Calculated properties

| Compound | Space group | Case | Method | Remark | Result | experiment |
|---|---|---|---|---|---|---|
| Al2InRh3 | #123 | - | r²SCAN | - | formation energy -0.94 eV per atom | - |
| C16H8Ag2F6N2O4 | C2/c | - | r²SCAN+rVV10 | - | hole mass (along b) 1.8 m_e; hole mass (at 6° from the normal to the bc plane) 36 m_e | - |
| In2SnTe4 | #82 | hole carriers | r²SCAN + spin-orbit coupling | The undoped crystal's own electrons and holes change the coefficient by 10 μV/K or more up to 10¹⁹ per cm³ at 600 K and up to 10¹⁹ at 900 K, and the second set's often at heavier doping and lower temperature too. Those values, of which some even have their sign reversed, hang on the gap, and on giving electrons and holes the same relaxation time. r2SCAN usually makes a gap too narrow. HSE06 gives these bands a gap of 0.66 eV | Seebeck coefficient at 300 K (doping 1e+18 per cm³) 576 μV/K; Seebeck coefficient at 300 K (doping 1e+19 per cm³) 379 μV/K; Seebeck coefficient at 300 K (doping 1e+20 per cm³) 192 μV/K; Seebeck coefficient at 300 K (doping 1e+21 per cm³) 58 μV/K | - |
| wurtzite aluminium nitride | #186 | Hf incorporated on the Al sublattice paired with Zn incorporated on the Al sublattice | HSE | - | binding energy (positive if they attract) (Hf_Al(+1) + Zn_Al(0) → Hf_Al–Zn_Al(+1)) 0.16 eV; binding energy (positive if they attract) (Hf_Al(+1) + Zn_Al(-1) → Hf_Al–Zn_Al(0)) 0.65 eV; binding energy (positive if they attract) (Hf_Al(0) + Zn_Al(-1) → Hf_Al–Zn_Al(-1)) 0.21 eV | - |
| SrCu2GeSb2 | P-3m1 | +2% biaxial strain in the (0001) plane | HSE | - | calculated band gap 0.00 eV | - |
| tetragonal SrTiN2(001) grown on cubic CdF2(111) | - | - | r²SCAN+rVV10 with HSE06 band edges | - | valence offset (film less substrate) 4.88 eV; conduction offset (film less substrate) 1.57 eV | - |
| BaB6 (barium boride) | #221 | - | r²SCAN | - | highest mode slope 10.9 cm-1/GPa; highest mode Gruneisen parameter 1.47; least Gruneisen parameter of modes from 50 cm-1 0.21; bulk modulus 150 GPa | - |
| Ag2GeO3 | P212121 | interstitial O, in equilibrium with the phases into which the crystal would decompose | r²SCAN with HSE06 band edges | - | formation energy with Fermi level at valence band top (charge -1) 2.18 eV; formation energy with Fermi level at valence band top (charge -2) 3.99 eV | - |
| Pt2Ta | #139 | (110) surface, 11.9 Å thick film | rev-vdW-DF2 | doubtful: it includes the strain energy of another functional's geometry | surface energy 2.11 J/m² | - |
| Mn3Sn(PO4)6 | P1 | - | r²SCAN+U | - | elastic constant (C44) 67.5 GPa; elastic constant (C55) 68.5 GPa; elastic constant (C66) 56.0 GPa; elastic constant (C14) 6.6 GPa; elastic constant (C15) -0.6 GPa; elastic constant (C16) 2.4 GPa | - |
| La2MgFe2 | Cmmm | - | r²SCAN | - | field gradient Vzz (La) 4.37 ×10²¹ V/m²; field gradient's asymmetry (La) 0.77; quadrupole coupling size (La) 21.8 MHz; highest NQR line (La) 4.37 MHz; field gradient Vzz (Mg) -1.59 ×10²¹ V/m²; field gradient's asymmetry (Mg) 0.00 | - |
| Pd3CuAl2 | P4/mmm | - | r²SCAN | - | colour CIELAB (L*) 82; colour CIELAB (a*) 1; colour CIELAB (b*) 15; colour CIELAB (C*) 15 | - |
| Ni7P4Sc3 | #12 | neutral Sc-site vacancy (16-fold site), 28-atom cell, μ_i = μ_i(pure element) | PET-OMat-S (machine-learned potential) | - | formation energy 3.76 eV | - |
| As2Ge2Sr | #166 | - | r²SCAN+rVV10 | - | absorption of a small sphere in water (400 to 700 nm) 5.7 μm²/μm³; absorption of a small sphere in water (700 to 1350 nm) 2.0 μm²/μm³ | - |
| Sn(100)–arsenene monolayer interface | - | - | r²SCAN+rVV10 | - | unrelaxed work of separation 0.397 J/m²; spacing 3.14 Å; work function of the contact 4.14 eV | - |
| Ga2LaMgNi2 | #164 | (11-20) surface, 4.2 Å thick film | vdW-DF-C09 | - | calculated band gap 0.00 eV | - |
| LaFClI | R3m | - | HSE06+D3 | - | lowest optical phonon at the zone centre (negative if imaginary) 78.43 cm⁻¹ | - |
| reidite (ZrSiO4) | I41/a | (110) surface, ending in 2 O over ZrSi | r²SCAN | - | calculated gap at face 3.94 eV | - |
| amorphous 46.6SiO2·22.7Al2O3·30.7CaO | - | - | r²SCAN+rVV10 | a learned potential made the glass; this method failed its lab check; its conductivities tend to be low | Allen-Feldman thermal conductivity at 300 K 0.954 W/(m K); thermal diffusivity at 300 K 0.470 mm²/s | - |
| Al4BiInSb4 | #8 | - | TPSSh | - | calculated band gap 1.41 eV | - |
| NbPdSi | Pnma | - | r²SCAN | - | mean interband ε2 from 800 to 2500 nm 29 | - |
| BaEr4O17Si5 | #11 | - | r²SCAN | - | mean Bader basin volume (Ba) 24.9 Å³; mean Bader basin volume (Er) 13.0 Å³; mean Bader basin volume (Si) 2.8 Å³; mean Bader basin volume (O) 15.5 Å³ | - |
| trigonal barium silicide | #164 | - | r²SCAN | - | density 4.20 g/cm³; energy above competing phases 31 meV/atom; cohesive energy 4.22 eV/atom; states at Fermi level 0.28 per eV per atom | density = 4.26 g/cm³ (high-pressure form, EuGe2 type) |
| AgAuBaSe4Sn | #5 | - | r²SCAN+rVV10 | - | bulk modulus 34 GPa | - |
| NaRb2Se4V | #70 | - | r²SCAN+rVV10 | - | density 3.55 g/cm³; energy above competing phases 30 meV/atom; cohesive energy 3.49 eV/atom | - |
| ordered PdSe1.5S0.5 | #12 | - | r²SCAN+rVV10 | - | nearest neighbours (Pd–S) 2.42 Å; nearest neighbours (Pd–Se) 2.51 Å | - |
| Nb2CoSi2 | Immm | - | r²SCAN | - | quadrupole coupling size (Co) 41.2 MHz; highest NQR line (Co) 8.76 MHz; field gradient Vzz (Si) 3.00 ×10²¹ V/m²; field gradient's asymmetry (Si) 0.50 | - |
| 1T-chromium ditelluride | #164 | - | rVV10 | - | density 6.346 g/cm³; mean distance to the nearest neighbour 2.727 Å; lattice constant a 3.875 Å; lattice constant c 6.182 Å; mean distance from Cr to its 6 nearest neighbours 2.727 Å | a = 3.796, c = 6.026 Å (1.6 K, neutron powder diffraction) |
| AgLiO2Pr2Se2 | #115 | - | HSE | 4f levels left out | calculated least direct gap 2.85 eV | - |
| A-site-ordered perovskite strontium copper titanate | - | - | r²SCAN + spin-orbit coupling | - | orbital moments (spins along a, Cu) 0.044 μB | - |
| Ba2YF7 | P21/c | - | r²SCAN | - | electrons per atom (filled shells, Ba 5p) 5.9; band centre from the valence band top (filled shells, Ba 5p) -8.19 eV; electrons per atom (filled shells, Y 4d) 1.0; band centre from the valence band top (filled shells, Y 4d) -1.75 eV; electrons per atom (filled shells, F 2p) 5.7; band centre from the valence band top (filled shells, F 2p) -1.05 eV | - |
| AcCuF6 | #12 | - | r²SCAN+rVV10 | - | largest spin moment on one atom 1.234 μB | - |